Calculated properties

| Crystal | Symmetry | System | Theory | Remark | Result | experimental value |
|---|---|---|---|---|---|---|
| MgSnO3 | Pnma | - | r²SCAN | - | lowest q = 0 optical phonon frequency ν$_{opt}$ (minus sign if imaginary) -146.7 cm-1; direction-averaged optical dielectric constant 3.792; isotropically averaged refractive index n(λ → ∞) 1.947 | - |
| AuCo$_{2}$Te$_{4}$ | I4$_{1}$/amd | substitutional aluminum on the cobalt site, 1 in 8 | HSE | - | density of electronic states g(E) within roughly 0.4 eV on either side of the Fermi level 0.300 states/eV per atom | - |
| amorphous Ta$_{0.93}$Lu$_{0.07}$O$_{2.43}$ | - | - | r2SCAN+rVV10 | a learned potential made the glass | 300 K min. thermal conductivity (Cahill-Pohl) 0.75 W/m-K; high-temperature minimum thermal conductivity (Cahill model) 0.80 W/m-K; v$_{L}$ 3.99 km s⁻¹; shear wave velocity 2.17 km s⁻¹ | - |
| Cu$_{2}$YZr | P4/mmm | - | r²SCAN | - | wavelength of the dip in R(λ) 400 nm; dip reflectance 33 % | - |
| LaP$_{2}$RhRu | I-4m2 | - | r²SCAN | - | nearest-neighbour Rh–P distance 2.33 angstrom; nearest-neighbour Ru–P distance 2.33 angstrom; nearest-neighbour La–P distance 3.23 angstrom | - |
| BaO$_{9}$Ti$_{4}$ | Pmmn | p-type transport | HSE06 + spin-orbit coupling | The holes are so heavy that they may hop rather than move in bands, which the calculation assumes | max. power factor/τ (T = 300 K) 14 ×10¹⁰ W/(m K² s); max. power factor/τ (T = 600 K) 21 ×10¹⁰ W/(m K² s); max. power factor/τ (T = 900 K) 24 ×10¹⁰ W/(m K² s) | - |
| alpha-rhombohedral B | - | +1.6% biaxial strain in the (11-20) plane | PET-OMAD-S (machine-learned potential) | - | volume 7 Å3/atom | unstrained B (R-3m): volume 7.32 Å³/atom (diffraction) |
| PtW$_{3}$ | Pm-3n | - | GGA-PBEsol | - | bulk modulus K 320 GPa | - |
| Al$_{3}$CaNi$_{2}$ | Cmcm | - | r²SCAN | - | Ca 3d projected DOS at the Fermi level (states/eV per Ca atom) 0.45; Ni 3d projected DOS at the Fermi level (states/eV per Ni atom) 0.41; Al 3p projected DOS at the Fermi level (states/eV per Al atom) 0.33 | - |
| Sc6NS2 | P21/c | - | r²SCAN | - | interband part of Im ε(ω) at a photon energy of 0.5 eV 46; interband part of Im ε(ω) at a photon energy of 0.75 eV 29; interband part of Im ε(ω) at a photon energy of 1 eV 24; interband part of Im ε(ω) at a photon energy of 1.25 eV 21; interband part of Im ε(ω) at a photon energy of 1.5 eV 16; interband part of Im ε(ω) at a photon energy of 2 eV 11 | - |
| LaBiO2Te | I4mm | - | r2SCAN + spin-orbit coupling | - | SOC-induced valence-band spin splitting 0.00 meV; conduction-band spin splitting 13 meV; k-linear conduction-band spin-splitting coefficient 0.58 eV Å | - |
| AlGa$_{2}$In$_{2}$Sb$_{5}$ | R3m | - | GGA-PBEsol | - | shear modulus (VRH average) 24.39 GPa; Hill-averaged Young's modulus 62.46 GPa; elastic tensor component C$_{11}$ 82.78 GPa; elastic tensor component C$_{12}$ 32.01 GPa; elastic tensor component C$_{13}$ 26.57 GPa; elastic tensor component C$_{33}$ 91.23 GPa | - |